According to r2SCAN+rVV10, KZnAs in P6$_{3}$/mmc (remark: without LO-TO splitting) has a top optical phonon of 245 cm-1. At the r2SCAN meta-GGA level, La13Sc11O36 in P-1 (remark: without LO-TO splitting) shows a top optical phonon of 665 cm-1. According to PBE+D3(BJ), S in P3121 (+2.4% biaxial strain in the (11-20) plane) (remark: without LO-TO splitting) has a top optical phonon of 460 cm-1. When unstrained S (Fddd) is measured, the highest zone-centre phonon is 477 cm⁻¹ (the highest of the modes with A_g symmetry, below 20 K, by vibrational spectroscopy). At the PET-OMAD-S (machine-learned potential) level, WC-type VN (remark: without LO-TO splitting) shows a top optical phonon of 603 cm-1. At the r2SCAN meta-GGA level, Ta$_{2}$Mo$_{3}$ in R-3m (remark: without LO-TO splitting) shows a top optical phonon of 244 cm-1. According to PET-OMAD-S (machine-learned potential), TiPtSi in Pnma (remark: without LO-TO splitting) has a top optical phonon of 436 cm-1. At the WC level, β-Sn in I4$_{1}$/amd (under biaxial strain of +2.4% in the (001) plane) (remark: without LO-TO splitting) shows a top optical phonon of 119 cm-1. Measurements on unstrained Sn (beta-Sn, body-centred tetragonal, I41/amd) find a highest zone-centre phonon of 125.1 cm⁻¹ (300 K, Raman scattering). At the DFT (PBE) level, GaAl2Sb2As in I-4m2 (remark: without LO-TO splitting) shows a top optical phonon of 337 cm-1. According to DFT (PBEsol), half-Heusler ScNiSb in F-43m (+1.2% uniaxial strain along [001]) (remark: without LO-TO splitting) has a top optical phonon of 248 cm-1. At the r2SCAN meta-GGA level, Cu$_{2}$BeCl$_{4}$ in I-42m (remark: without LO-TO splitting) shows a top optical phonon of 528 cm-1. At the r2SCAN meta-GGA level, TeO$_{2}$ in P-42$_{1}$m (remark: without LO-TO splitting) shows a top optical phonon of 790 cm-1. In experiments on TeO2 (P41212), the highest zone-centre phonon is 786 cm⁻¹ (at 85 K, by Raman scattering, on a single crystal). According to r2SCAN+rVV10, K4Li3Be3(BF4)F12 in P3 (remark: without LO-TO splitting) has a top optical phonon of 1135 cm-1. According to PET-OMAD-S (machine-learned potential), fluorite-type AuIn$_{2}$ (remark: without LO-TO splitting) has a top optical phonon of 116 cm-1. According to r2SCAN+rVV10, TlGaTe2 in I4/mcm (remark: without LO-TO splitting) has a top optical phonon of 227 cm-1. According to r2SCAN meta-GGA, Na2UO4 in Cmmm (remark: without LO-TO splitting) has a top optical phonon of 690 cm-1. According to DFT (PBEsol), 2H-ZnSe (remark: without LO-TO splitting) has a top optical phonon of 214 cm-1. As measured, ZnSe (zincblende, F-43m) has a highest zone-centre phonon of 207 cm⁻¹ (Raman scattering). At the GFN1-xTB (tight binding) level, Al3PAs2 in P3m1 (remark: without LO-TO splitting) shows a top optical phonon of 408 cm-1. According to r2SCAN+rVV10, Sr$_{2}$ICl$_{3}$ in Pn-3m (remark: without LO-TO splitting) has a top optical phonon of 179 cm-1. According to HSE06 hybrid DFT, Ti(SeO$_{3}$)$_{2}$ in Pa-3 (remark: without LO-TO splitting) has a top optical phonon of 943 cm-1. According to DFT (PBEsol), LaAgSb2 in P4/nmm (at 2 GPa) (remark: without LO-TO splitting) has a top optical phonon of 169 cm-1. Measurements on LaAgSb2 (P4/nmm) at ambient pressure find a highest zone-centre phonon of 151 cm⁻¹ (single crystal, 295 K, Raman). At the DFT (PBEsol) level, NbAl$_{2}$Ir in P4/mmm (remark: without LO-TO splitting) shows a top optical phonon of 370 cm-1. According to DFT (PBEsol), AlB2-type HfB$_{2}$ (at 7.5 GPa) (remark: without LO-TO splitting) has a top optical phonon of 849 cm-1. At the DFT (PBEsol) level, rutile IrO$_{2}$ (remark: without LO-TO splitting) shows a top optical phonon of 750 cm-1. Experiment gives it a highest zone-centre phonon of 752 cm⁻¹ (rutile, A1g, highest of Raman-active modes only, Raman scattering). According to DFT (PBEsol), C15 YNi$_{2}$ (remark: without LO-TO splitting) has a top optical phonon of 264 cm-1. At the r2SCAN meta-GGA level, rock-salt ScAs in Fm-3m (at 10 GPa) (remark: without LO-TO splitting) shows a top optical phonon of 284 cm-1. According to DFT (PBEsol), B1 CdO (at 8 GPa) (remark: without LO-TO splitting) has a top optical phonon of 300 cm-1. Experiment gives CdO (rocksalt, Fm-3m) at ambient pressure a highest zone-centre phonon of 262 cm⁻¹ (infrared measurements). At the PET-OMAD-S (machine-learned potential) level, rutile GeO$_{2}$ in P4$_{2}$/mnm (remark: without LO-TO splitting) shows a top optical phonon of 810 cm-1. Experiment gives it a highest zone-centre phonon of 870 cm⁻¹ (rutile, single crystal, nonpolarized backscattering Raman). According to DFT (PBEsol), hexagonal InGaO$_{3}$ in P6$_{3}$/mmc (uniaxial strain ε = -0.8% along [0001]) (remark: without LO-TO splitting) has a top optical phonon of 658 cm-1. At the EAM (force field) level, CoNiCu2 in P4mm (remark: without LO-TO splitting) shows a top optical phonon of 301 cm-1. At the DFT (PBEsol) level, BN in F-43m (uniaxial strain ε = -1.5% along [110]) (remark: without LO-TO splitting) shows a top optical phonon of 1083 cm-1. Experiment gives unstrained BN (zinc blende, F-43m) a highest zone-centre phonon of 1055 cm⁻¹ (UV Raman). At the DFT (PBEsol) level, C15 CaIr$_{2}$ in Fd-3m (remark: without LO-TO splitting) shows a top optical phonon of 238 cm-1. According to DFT (PBEsol), W$_{2}$RhAl$_{5}$ in P4/mmm (remark: without LO-TO splitting) has a top optical phonon of 372 cm-1.